Simulation summary

With r2SCAN, we obtain for monoclinic ZrY<sub>2</sub>LaN<sub>4</sub> (P2/m) a convex hull distance ΔE<sub>hull</sub> of 89 meV atom⁻¹, a cohesive energy of 6.40 eV atom⁻¹, a DOS(E<sub>F</sub>) of 0.16 per eV per atom, a bare linear specific-heat coefficient γ<sub>b</sub> of 3.04 mJ/(mol K²) and a D<sub>calc</sub> of 6.51 g cm⁻³.

With PBEsol+DMFT, we obtain for monoclinic FeSe<sub>4</sub> (C2/m) an electronic specific heat coefficient of 2.205 mJ/(mol K²).

Calculations on Fe2Co4Ga2C (I4/mmm) with r2SCAN yield a convex hull distance ΔE<sub>hull</sub> of 141 meV atom⁻¹, a cohesive energy of 4.70 eV atom⁻¹, a DOS(E<sub>F</sub>) of 0.32 per eV per atom, a bare linear specific-heat coefficient γ<sub>b</sub> of 6.66 mJ/(mol K²) and a D<sub>calc</sub> of 8.37 g cm⁻³.

With PBEsol+DMFT, we obtain for a (100) slab of tetragonal InNi<sub>8</sub> (I4/mmm) (film thickness 7.6 Å) an electronic specific heat coefficient of 185.58 mJ/(mol K²).

With PBEsol+DMFT, we obtain for a (10-10) slab of hexagonal Al<sub>3</sub>RhNb<sub>2</sub> (P6<sub>3</sub>/mmc) (film thickness 4.5 Å) an electronic specific heat coefficient of 16.284 mJ/(mol K²).

With r²SCAN, harmonic, at constant volume, we obtain for Ta6V7 (R-3m) a harmonic vibrational heat capacity at 298 K calculated with r2SCAN of 302 J/(mol K).

With r2SCAN, we obtain for CuAg4Au5 (P4/mmm) a convex hull distance ΔE<sub>hull</sub> of 0.0 meV atom⁻¹, a cohesive energy of 3.32 eV atom⁻¹, a DOS(E<sub>F</sub>) of 0.26 per eV per atom, a bare linear specific-heat coefficient γ<sub>b</sub> of 6.2 mJ/(mol K²), a D<sub>calc</sub> of 14.63 g cm⁻³ and a spin-orbit-corrected formation energy per atom of -0.078 eV atom⁻¹.

Calculations on Y2Ag3SnS6 (C2/m) with r2SCAN yield a convex hull distance ΔE<sub>hull</sub> of 53 meV atom⁻¹, a cohesive energy of 4.27 eV atom⁻¹, a DOS(E<sub>F</sub>) of 0.17 per eV per atom, a bare linear specific-heat coefficient γ<sub>b</sub> of 4.9 mJ/(mol K²), a D<sub>calc</sub> of 5.29 g cm⁻³ and a spin-orbit-corrected formation energy per atom of -1.110 eV atom⁻¹.

Calculations on monoclinic Al<sub>2</sub>CoPt<sub>3</sub>Pd<sub>3</sub> (Cm) with PBEsol+DMFT yield an electronic specific heat coefficient of 8.091 mJ/(mol K²).

With r2SCAN, we obtain for orthorhombic Sn<sub>3</sub>LuEu<sub>4</sub>S<sub>12</sub> (Pmc2<sub>1</sub>) a convex hull distance ΔE<sub>hull</sub> of 0.0 meV atom⁻¹, a cohesive energy of 4.48 eV atom⁻¹, a DOS(E<sub>F</sub>) of 0.81 per eV per atom, a bare linear specific-heat coefficient γ<sub>b</sub> of 38.4 mJ/(mol K²), a D<sub>calc</sub> of 5.58 g cm⁻³ and a spin-orbit-corrected formation energy per atom of -1.566 eV atom⁻¹. In the lab, Sn3LuEu4S12 (orthorhombic) shows a density of 5.595 g/cm³ (calculated from X-ray cell).

With r2SCAN, we obtain for Cu2Al (Cmcm) a convex hull distance ΔE<sub>hull</sub> of 8 meV atom⁻¹, a cohesive energy of 4.02 eV atom⁻¹, a DOS(E<sub>F</sub>) of 0.26 per eV per atom, a bare linear specific-heat coefficient γ<sub>b</sub> of 1.86 mJ/(mol K²) and a D<sub>calc</sub> of 6.93 g cm⁻³.

With PBEsol+DMFT, we obtain for tetragonal NiMg<sub>5</sub> (P4/mmm) an electronic specific heat coefficient of 6.972 mJ/(mol K²).

Calculations on tetragonal HgAg<sub>2</sub>GeTe<sub>4</sub> (I-4) with r²SCAN+rVV10 yield a Cv (T = 50 K) of 108.0 J/(mol K), a Cv (T = 100 K) of 161.6 J/(mol K), a Cv (T = 200 K) of 188.0 J/(mol K), a Cv (T = 298 K) of 194.4 J/(mol K), a Cv (T = 600 K) of 198.4 J/(mol K) and a Cv (T = 1000 K) of 199.2 J/(mol K).

With PBEsol, we obtain for GaAl2N3 (Imm2) a min. optical phonon freq. at Γ (imag. as negative) of 211.2 cm-1, an average high-frequency dielectric constant of 4.980, a coefficient of linear expansion at room temperature averaged over the three principal axes of 3.304 ×10⁻⁶ K⁻¹, a Grüneisen parameter at room temperature of 0.790, a molar heat capacity at constant pressure and 300 K of 96.78 J/(mol K) and a standard entropy at 298.15 K of 74.34 J/(mol K).

Calculations on monoclinic CuF<sub>2</sub> with r2SCAN yield a vibrational entropy S<sub>vib</sub> at T = 50 K of 5.4 J/(mol K), a vibrational entropy S<sub>vib</sub> at T = 100 K of 20.1 J/(mol K), a vibrational entropy S<sub>vib</sub> at T = 200 K of 50.1 J/(mol K), a vibrational entropy S<sub>vib</sub> at T = 298 K of 73.8 J/(mol K), a vibrational entropy S<sub>vib</sub> at T = 600 K of 121.5 J/(mol K) and a vibrational entropy S<sub>vib</sub> at T = 1000 K of 158.7 J/(mol K). Measurements on it find a standard entropy of 77.452 J/(mol K) (single crystal, 298.15 K, low-temperature heat capacity).

With r2SCAN, we obtain for orthorhombic AgMg<sub>5</sub>Ba<sub>6</sub> (Cmmm) a convex hull distance ΔE<sub>hull</sub> of 35 meV atom⁻¹, a cohesive energy of 2.04 eV atom⁻¹, a DOS(E<sub>F</sub>) of 0.81 per eV per atom, a bare linear specific-heat coefficient γ<sub>b</sub> of 22.9 mJ/(mol K²) and a D<sub>calc</sub> of 3.59 g cm⁻³.

With r²SCAN+rVV10, we obtain for tetragonal Bi<sub>10</sub>Sr<sub>11</sub> (I4/mmm) a convex hull distance ΔE<sub>hull</sub> of 0.0 meV atom⁻¹, a cohesive energy of 3.29 eV atom⁻¹, a DOS(E<sub>F</sub>) of 0.23 per eV per atom, a bare linear specific-heat coefficient γ<sub>b</sub> of 11.3 mJ/(mol K²), a D<sub>calc</sub> of 6.72 g cm⁻³ and a spin-orbit-corrected formation energy per atom of -1.050 eV atom⁻¹.

With PBEsol+DMFT, we obtain for A15 V3Sn (Pm-3n) an electronic specific heat coefficient of 20.848 mJ/(mol K²).

With PBEsol+DMFT, we obtain for the (101) surface of rutile VO2 (P42/mnm) (4.8 Å film) an electronic specific heat coefficient of 12.210 mJ/(mol K²).

With r2SCAN, we obtain for tetragonal Sn<sub>2</sub>V<sub>5</sub>Nb (P-4m2) a convex hull distance ΔE<sub>hull</sub> of 37 meV atom⁻¹, a cohesive energy of 4.66 eV atom⁻¹, a DOS(E<sub>F</sub>) of 0.79 per eV per atom, a bare linear specific-heat coefficient γ<sub>b</sub> of 14.96 mJ/(mol K²), a D<sub>calc</sub> of 7.50 g cm⁻³ and a spin-orbit-corrected formation energy per atom of -0.123 eV atom⁻¹.

Calculations on hexagonal BeO (P6<sub>3</sub>/m) with r2SCAN yield a vibrational entropy S<sub>vib</sub> at T = 50 K of 0.2 J/(mol K), a vibrational entropy S<sub>vib</sub> at T = 100 K of 1.4 J/(mol K), a vibrational entropy S<sub>vib</sub> at T = 200 K of 7.4 J/(mol K), a vibrational entropy S<sub>vib</sub> at T = 298 K of 15.8 J/(mol K), a vibrational entropy S<sub>vib</sub> at T = 600 K of 39.8 J/(mol K) and a vibrational entropy S<sub>vib</sub> at T = 1000 K of 62.2 J/(mol K). When BeO (bromellite, P63mc) is measured, the standard entropy is 13.77 J/(mol K) (298 K).

With r²SCAN+rVV10, we obtain for tetragonal AuTlS<sub>2</sub> (P4/mbm) a convex hull distance ΔE<sub>hull</sub> of 10 meV atom⁻¹, a cohesive energy of 3.31 eV atom⁻¹, a DOS(E<sub>F</sub>) of 0.04 per eV per atom, a bare linear specific-heat coefficient γ<sub>b</sub> of 0.32 mJ/(mol K²), a D<sub>calc</sub> of 7.98 g cm⁻³ and a spin-orbit-corrected formation energy per atom of -0.205 eV atom⁻¹.

With PBEsol, we obtain for α-KHF<sub>2</sub> (I4/mcm) (remark: doubtful) a coefficient of linear expansion at room temperature averaged over the three principal axes of 48.04 ×10⁻⁶ K⁻¹, a linear thermal expansivity normal to the c-axis at room temperature of 41.28 ×10⁻⁶ K⁻¹, a CTE ∥ c at room temperature of 61.54 ×10⁻⁶ K⁻¹, a Grüneisen parameter at room temperature of 1.909, a molar heat capacity at constant pressure and 300 K of 75.80 J/(mol K) and a standard entropy at 298.15 K of 102.56 J/(mol K). Measurements on it find a heat capacity of 76.92 J/(mol K) (298.15 K, evaluated compilation) and a standard entropy of 104.3 J/(mol K) (298.15 K, evaluated compilation).

Calculations on hexagonal Zn<sub>3</sub>RuNb<sub>2</sub> (P6<sub>3</sub>/mmc) with r2SCAN yield a convex hull distance ΔE<sub>hull</sub> of 104 meV atom⁻¹, a cohesive energy of 4.10 eV atom⁻¹, a DOS(E<sub>F</sub>) of 0.73 per eV per atom, a bare linear specific-heat coefficient γ<sub>b</sub> of 10.32 mJ/(mol K²) and a D<sub>calc</sub> of 8.96 g cm⁻³.